HSE06+D3(BJ) run on ZrSnS2Te2 (space group P3m1) finished: lowest ω_opt(Γ) (< 0 if imaginary) = 30.84 cm⁻¹
HSE06 with spin–orbit coupling run on chalcopyrite Ga2AsP (space group I-42d), holes finished: maximum power factor per unit relaxation time (PF/τ) for Seebeck magnitudes ≥ 100 μV/K at room temperature = 8.3 ×10¹⁰ W/(m K² s), maximum power factor per unit relaxation time (PF/τ) for Seebeck magnitudes ≥ 100 μV/K at 600 K = 34 ×10¹⁰ W/(m K² s)
r2SCAN meta-GGA run on Eu2BrClF2 (space group P4mm) finished: √⟨u_c²⟩ of Eu at 298 K = 0.111 Å, square root of the mean-square displacement (MSD) of Eu along an axis normal to c at 298 K = 0.092 Å, √⟨u_c²⟩ of Br at 298 K = 0.106 Å, square root of the mean-square displacement (MSD) of Br along an axis normal to c at 298 K = 0.108 Å, √⟨u_c²⟩ of Cl at 298 K = 0.128 Å, square root of the mean-square displacement (MSD) of Cl along an axis normal to c at 298 K = 0.114 Å
r²SCAN+rVV10 run on chalcopyrite copper aluminum telluride finished: mean CLTE (100 K) = 4.3 ppm/K, mean CLTE (200 K) = 7.2 ppm/K, mean CLTE (300 K) = 8.0 ppm/K, mean CLTE (400 K) = 8.4 ppm/K, mean CLTE (500 K) = 8.5 ppm/K, mean CLTE (700 K) = 8.7 ppm/K; vs experiment: linear thermal expansion coefficient = 9.13 10⁻⁶/K (chalcopyrite, powder, 298 K, average over directions, (2a+c)/3, X-ray diffraction)
r²SCAN+rVV10 with HSE06 band edges run on C10H10N2S6Zn (space group C2/c), zinc vacancy, in equilibrium with the phases into which the crystal would decompose (remark: further charges may be stable) finished: defect formation energy at mid-gap = 0.86 eV
MACE-MPA-0 (machine-learned potential) run on TiV2Co (space group Immm) finished: lowest ω_opt(Γ) (< 0 if imaginary) = 133.2 cm⁻¹
r²SCAN+rVV10 run on RbPuTeCl2 (space group Cmcm) finished: computed energy gap for the semiconducting spin direction = 2.31 eV
r²SCAN shifted to the HSE06 gap with spin–orbit coupling run on bismuth oxyselenide (Bi2O2Se) (space group I4/mmm) finished: long-wavelength limit of the optical refractive index n∞ = 3.41, ion-clamped dielectric constant = 11.6, index of refraction at 589 nm = 4.29, birefringence in the long-wavelength limit = 0.419, optical anisotropy Δn (589 nm) = 0.775, direct optical absorption onset E_onset at 1 μm⁻¹ = 1.65 eV; vs experiment: electronic permittivity = 13.3 (single crystal, in the basal plane, infrared reflectivity fit)
r2SCAN meta-GGA run on Ti3GaC2 MAX phase, at 300 K finished: phonon frequency at which cumulative κ_lat reaches 50% of the total = 123 cm⁻¹, phonon frequency at which cumulative κ_lat reaches 90% of the total = 263 cm⁻¹
DFT (PBEsol) run on lithium aluminum telluride (LiAlTe2) (space group I4/mcm) (remark: doubtful) finished: direction-averaged hole mass mh (harmonic mean) = 0.404 m_e
r²SCAN+rVV10 run on Sn3IrS8 (space group C2/m) finished: plasma energy = 1.62 eV, root-mean-square Fermi velocity = 2.31 ×10⁵ m/s, ρ·λ = 46.3 ×10⁻¹⁶ Ω m², lowest free-carrier plasma energy = 1.13 eV, plasma frequency along the direction where it is highest = 2.13 eV, resistivity–mean free path product along the best axis = 30.3 ×10⁻¹⁶ Ω m²
r2SCAN meta-GGA run on Ti12AuGa3 (space group Pmmm) finished: Fermi-level density of states g(EF) in the presence of SOC = 0.65 per eV per atom
r²SCAN with HSE06 band edges run on M'-type yttrium tantalate, tantalum-on-yttrium antisite defect finished: ZPL (h⁺ capture at q = +1) = 4.01 eV, relaxation energy for hole capture in charge state +1 = 0.81 eV, average phonon energy ⟨ħω⟩ for hole trapping at a defect of charge +1 = 77 meV, Huang–Rhys factor (lower bound) for hole capture in the +1 charge state = 10.5, classical hole capture barrier from the configuration coordinate diagram (initial charge +1) = 3.15 eV, peak emission energy Eem for hole capture at charge +1 (if radiative) = 3.20 eV
r2SCAN meta-GGA run on Ta2MnFe3 (space group R-3m) finished: compression modulus = 190 GPa
rev-vdW-DF2 run on Sc2SeTe2 (space group R3m) (remark: doubtful: the gap is so narrow that the bands may be inverted) finished: electron band mass = 0.47 m_e
r²SCAN+rVV10 with HSE06 band edges run on F-43m BeSe(100) on Pnma P2O5(100) finished: valence band step from P2O5 to BeSe = 6.29 eV, conduction band step from P2O5 to BeSe = 2.02 eV
r2SCAN meta-GGA run on TbBi2O4Br (space group P4/mmm) finished: compression modulus = 75 GPa
r2SCAN meta-GGA run on Na3LiBe2S4 (space group Cm) finished: average distance from Na to its 10 nearest neighbors = 2.982 Å, average distance from Li to its 10 nearest neighbors = 2.941 Å
r²SCAN with spin–orbit coupling run on Zn2TaN3 (space group Cmc2_1), holes finished: maximum power factor per unit relaxation time (PF/τ) at room temperature = 10 ×10¹⁰ W/(m K² s), maximum power factor per unit relaxation time (PF/τ) at 600 K = 22 ×10¹⁰ W/(m K² s), maximum power factor per unit relaxation time (PF/τ) at 900 K = 32 ×10¹⁰ W/(m K² s)
HSE06 hybrid DFT run on VFeCoRu (space group Pmmm) finished: computed energy band gap = 0.0 eV
r²SCAN+rVV10 run on Hf3TeSe5 (space group P31m), (0001) face finished: surface energy = 0.1 J m⁻²
HSE06 hybrid DFT run on Al2AsSb (space group P-4m2), +2.4% biaxial strain in the (001) plane finished: lowest ω_opt(Γ) (< 0 if imaginary) = 88.57 cm⁻¹
r²SCAN+rVV10 run on Fm-3m TiN(100) on P63/mmc Al5C3N(0001) finished: shortest distance across the interface = 2.07 Å, interface dipole potential = -0.188 eV
HSE06 hybrid DFT run on CaIrFeGe2 (space group I-4m2) finished: density of states within about 0.4 eV of the Fermi energy = 0.308 states/eV per atom, spin polarisation near the Fermi level = 21.52 %, maximum site-projected spin moment = 3.247 μ_B
r²SCAN with spin–orbit coupling run on Al2CO (space group R-3m), holes (remark: The undoped crystal's own electrons and holes change the coefficient by 10 μV/K or more up to 10¹⁸ per cm³ at 900 K, and the second set's often at heavier doping and lower temperature too. Those values hang on the gap, and on giving electrons and holes the same relaxation time. r2SCAN usually makes a gap too narrow. HSE06 gives these bands a gap of 1.76 eV) finished: maximum power factor per unit relaxation time (PF/τ) at room temperature = 13 ×10¹⁰ W/(m K² s), maximum power factor per unit relaxation time (PF/τ) at 600 K = 26 ×10¹⁰ W/(m K² s), maximum power factor per unit relaxation time (PF/τ) at 900 K = 39 ×10¹⁰ W/(m K² s)
r2SCAN meta-GGA run on Eu2Au2Sn5 (space group P2_1/m) finished: V/N = 25 Å³ per atom; vs experiment: volume = 25.04 Å³/atom (diffraction)
HSE06 hybrid DFT run on Rb2WF7 (space group C2/c) finished: computed minimum vertical gap between the valence and conduction bands = 2.16 eV
r2SCAN meta-GGA run on LuBiO3 (space group R3c) finished: V/N = 15 Å³ per atom
r2SCAN meta-GGA run on La2CoAg (space group Amm2) finished: DOS(EF) = 0.67 per eV per atom
r²SCAN+U run on FePtSnO6 (space group P4_2nm) finished: magnitude of the Fe spin magnetic moment with spin-orbit coupling = 3.99 μ_B, magnitude of the Pt spin magnetic moment with spin-orbit coupling = 0.21 μ_B
r²SCAN+rVV10 with HSE06 band edges run on MoS2 (0001) (P6_3/mmc)/Ge (100) (Fd-3m), lattice match 2 finished: valence band step from Ge to MoS2 = -0.986 eV, conduction band step from Ge to MoS2 = -0.211 eV
r²SCAN shifted to the HSE06 gap run on strontium copper oxychloride (Sr2CuO2Cl2) (space group I4/mmm) finished: long-wavelength limit of the optical refractive index n∞ = 1.97, ion-clamped dielectric constant = 3.87, index of refraction at 589 nm = 2.06, birefringence in the long-wavelength limit = 0.254, optical anisotropy Δn (589 nm) = 0.356, Abbe coefficient = 12; vs experiment: electronic permittivity = 3.8 (quoted experimental value)